Calculated properties

1. VPd11 in Cmmm, no. 65: r²SCAN energy above hull (E_hull) 1 meV per atom, atomization energy per atom 4.28 eV atom⁻¹, D(E_F) 1.06 per eV per atom, bare electronic specific heat coefficient γ 30.0 mJ/(mol K²), ρ_calc 11.49 g/cc
2. ordered Zr0.8Ti0.2N in I4/m, no. 87: r²SCAN energy above hull (E_hull) 49 meV per atom, atomization energy per atom 7.04 eV atom⁻¹, D(E_F) 0.37 per eV per atom, bare electronic specific heat coefficient γ 1.76 mJ/(mol K²), ρ_calc 6.91 g/cc
3. GdIrSi in Pnma, no. 62: r²SCAN energy above hull (E_hull) 10 meV per atom, atomization energy per atom 6.33 eV atom⁻¹, D(E_F) 0.33 per eV per atom, bare electronic specific heat coefficient γ 2.34 mJ/(mol K²), ρ_calc 11.51 g/cc, formation enthalpy with spin-orbit coupling -1.055 eV atom⁻¹
4. Tc3Pd in P63/mmc: r²SCAN energy above hull (E_hull) 0.0 meV per atom, atomization energy per atom 5.81 eV atom⁻¹, D(E_F) 0.39 per eV per atom, bare electronic specific heat coefficient γ 3.68 mJ/(mol K²), ρ_calc 11.64 g/cc
5. Sr2RhPdBi4 in Amm2, no. 38: r2SCAN+rVV10 energy above hull (E_hull) 51 meV per atom, atomization energy per atom 3.65 eV atom⁻¹, D(E_F) 0.38 per eV per atom, bare electronic specific heat coefficient γ 7.20 mJ/(mol K²), ρ_calc 8.79 g/cc, formation enthalpy with spin-orbit coupling -0.572 eV atom⁻¹
6. SrRu2O8 in R-3: r²SCAN energy above hull (E_hull) 84 meV per atom, atomization energy per atom 4.66 eV atom⁻¹, D(E_F) 0.57 per eV per atom, bare electronic specific heat coefficient γ 14.7 mJ/(mol K²), ρ_calc 3.97 g/cc
7. hexagonal PuGa3: r²SCAN energy above hull (E_hull) 0.0 meV per atom, atomization energy per atom 3.41 eV atom⁻¹, D(E_F) 0.67 per eV per atom, bare electronic specific heat coefficient γ 6.32 mJ/(mol K²), ρ_calc 9.65 g/cc, formation enthalpy with spin-orbit coupling -0.466 eV atom⁻¹ [measured: Sommerfeld coefficient 220 mJ/(mol K²) (by specific heat measurements), density 9.48 g/cm³ (Ni3Sn type, X-ray)]
8. Sc2Mo3Si4 in P2_1/c, no. 14: r²SCAN energy above hull (E_hull) 13 meV per atom, atomization energy per atom 5.58 eV atom⁻¹, D(E_F) 0.30 per eV per atom, bare electronic specific heat coefficient γ 6.48 mJ/(mol K²), ρ_calc 5.81 g/cc
9. Y2Zn3Sn in Fmmm: r²SCAN energy above hull (E_hull) 21 meV per atom, atomization energy per atom 3.21 eV atom⁻¹, D(E_F) 0.55 per eV per atom, bare electronic specific heat coefficient γ 7.74 mJ/(mol K²), ρ_calc 6.40 g/cc, formation enthalpy with spin-orbit coupling -0.554 eV atom⁻¹
10. Ir2Al8Si in C2/m, no. 12: r²SCAN energy above hull (E_hull) 54 meV per atom, atomization energy per atom 4.82 eV atom⁻¹, D(E_F) 0.21 per eV per atom, bare electronic specific heat coefficient γ 5.5 mJ/(mol K²), ρ_calc 6.20 g/cc, formation enthalpy with spin-orbit coupling -0.486 eV atom⁻¹
11. rutile TaO2: r²SCAN energy above hull (E_hull) 84 meV per atom, atomization energy per atom 7.35 eV atom⁻¹, D(E_F) 0.37 per eV per atom, bare electronic specific heat coefficient γ 2.61 mJ/(mol K²), ρ_calc 10.06 g/cc, formation enthalpy with spin-orbit coupling -2.803 eV atom⁻¹ [measured: density 10 g/cm³ (tetragonal, 298 K)]
12. YbRe2 in P6_3/mmc, no. 194: r²SCAN energy above hull (E_hull) 0.0 meV per atom, atomization energy per atom 5.82 eV atom⁻¹, D(E_F) 1.16 per eV per atom, bare electronic specific heat coefficient γ 8.22 mJ/(mol K²), ρ_calc 16.75 g/cc, formation enthalpy with spin-orbit coupling -0.161 eV atom⁻¹